DFT results

Crystal	Space group	Case	observed	Functional	Result
monoclinic MnTiBr5	#8	-	-	r²SCAN+U+rVV10	crystal density 4.26 g/cc
rock-salt SrTe	Fm-3m	+2.4% biaxial strain in the (110) plane	unstrained SrTe (Fm-3m): smallest direct gap = 3.6 eV (optical spectroscopy)	PBE0@PBE	calculated Eg 3.04 eV